According to PET-OMat-S (machine-learned potential), LuRhH6 (R-3m) has a formation energy of -0.36 eV/atom.
At the r2SCAN+rVV10 level, CsNa2TeCl (Cmcm) shows a mean Bader basin volume (Cs) of 40.2 Å³, a mean Bader basin volume (Na) of 10.7 Å³, a mean Bader basin volume (Te) of 67.9 Å³ and a mean Bader basin volume (Cl) of 37.8 Å³.
According to r2SCAN+SOC, NbV2Si (Ama2) (-0.5% biaxial strain in the (100) plane) has a density of states within about 0.2 eV of the Fermi level of 1.167 states/eV per atom, an energy relative to the unstrained cell of 0.423 meV/atom and a mean in-plane stress, positive in tension of -1.917 GPa.
According to r2SCAN+rVV10, SnHfSi2O8 (Cmmm) has a mean electron effective mass of 0.42 m_e.
According to r2SCAN+rVV10, Pm3TmS6 (R-3) has an electron mass (in the ab plane) of 2.2 m_e and an electron mass (along c) of 1.2 m_e.
At the r2SCAN meta-GGA level, pyrite-type CoTe2 shows a mean Bader charge (Co) of 0.25 e and a mean Bader charge (Te) of -0.13 e.
According to r2SCAN+rVV10 and r2SCAN, InTe (R3m) (remark: signs depend on the cell's orientation) has a piezoelectric strain coefficient (d15) of 4.9 pC/N, a piezoelectric strain coefficient (d22) of -0.2 pC/N, a piezoelectric strain coefficient (d31) of 0.0 pC/N and a piezoelectric strain coefficient (d33) of 1.9 pC/N.
According to r2SCAN meta-GGA, Y2Al2Ge2C (I4/mmm) has a nearest neighbours (Al–C) of 2.06 Å, a nearest neighbours (Y–C) of 2.39 Å and a nearest neighbours (Al–Ge) of 2.84 Å.
According to r2SCAN meta-GGA, a (10-10) slab of Y6GaSb2 (P-62m) (7.1 Å film) has a surface energy of 0.93 J/m2.
At the HSE06 hybrid DFT level, Na2ZnSnSe4 (I-42m) (at 4 GPa) shows a volume of 21.8 Å³/atom.
According to r2SCAN meta-GGA, rocksalt GaN (Fm-3m) has a volume of 9.4 Å³/atom. Experiment gives GaN (P63mc) a volume of 11.52 Å³/atom (diffraction).
According to DFT (PBEsol), NiPtB2 (I-4m2) (at 4.5 GPa) has a density of states within about 0.2 eV of the Fermi level of 0.138 states/eV per atom.
At the r2SCAN meta-GGA level, Hf4Mn3Ru (P4/mmm) shows an elastic constant (C11) of 304 GPa, an elastic constant (C12) of 64.6 GPa, an elastic constant (C13) of 89.0 GPa, an elastic constant (C33) of 218 GPa, an elastic constant (C44) of 64.7 GPa and an elastic constant (C66) of 61.3 GPa.
According to r2SCAN meta-GGA, LiScOS (P21/c) has an electrons per atom (filled shells, Sc 3d) of 1.4, a band centre from the valence band top (filled shells, Sc 3d) of -2.77 eV, an electrons per atom (filled shells, O 2p) of 5.0, a band centre from the valence band top (filled shells, O 2p) of -2.87 eV, an electrons per atom (filled shells, S 3p) of 5.1 and a band centre from the valence band top (filled shells, S 3p) of -1.55 eV.
At the DFT (PBEsol) level, Pb5Se4Te (C2/m) (-0.75% uniaxial strain along [001]) shows a lowest optical phonon at the zone centre (negative if imaginary) of 37.43 cm⁻¹.
According to GFN1-xTB (tight binding), HfIn3N4 (Pm-3m) (+1.6% biaxial strain in the (110) plane, other dimensions held) has a lowest optical phonon at the zone centre (negative if imaginary) of -193.9 cm⁻¹.
According to r2SCAN+U, MgMnO2 (R-3m) (at 300 K) has a frequency below which heat is carried (50%) of 112 cm-1 and a frequency below which heat is carried (90%) of 327 cm-1.
At the r2SCAN+rVV10 with HSE06 band edges level, an Al-on-Si substitution in chalcopyrite CdSiSb2 shows a transition level above valence band (0/-1) of 0.01 eV and a transition level below conduction band (0/-1) of 0.93 eV.
At the r2SCAN meta-GGA level, cubic Sc2O3 (at 600 K) shows a median free path (heat carriers) of 31 nm, a median speed (heat carriers) of 4.4 km/s and a median lifetime (heat carriers) of 5.9 ps.
At the r2SCAN with HSE06 band edges level, a Gd-on-Al substitution in kappa-Al2O3 (site 4a at 0.17 0.03 0) shows a zero phonon line (electron capture at charge +1) of 5.48 eV, a relaxation energy (electron capture at charge +1) of 1.51 eV, a mean phonon energy (electron capture at charge +1) of 74 meV, a lower bound on the Huang Rhys factor (electron capture at charge +1) of 20.4, a classical barrier to nonradiative capture (electron capture at charge +1) of 2.60 eV and an emission peak if radiative (electron capture at charge +1) of 3.96 eV.
According to v2-sregTM, a (110) slab of CuI2Br (P2_1/m) (11.2 Å film) (remark: doubtful: a missing or small moment may come from starting with too little spin, or none) has a calculated band gap of 0.00 eV.
According to PBEsol+DMFT at 600 K with a fixed double counting, Mn3Ge7 (Im-3m) (double counting: fixed, bands: pbesol, kelvin: 600) has a magnetic ions' share of the states at the poorer edge of the gap by DMFT, taken as 0 if there is no gap or a wide band sets it of 0.00 %.
According to r2SCAN meta-GGA, α-Cs3Sb2Cl9 (P321) has a formation energy of -1.64 eV/atom.
According to r2SCAN meta-GGA, orthorhombic BaTiO3 (+4.5% shear strain between [010] and [001]) has an energy relative to the unstrained cell of 1.652 meV/atom and a shear stress of 0.619 GPa.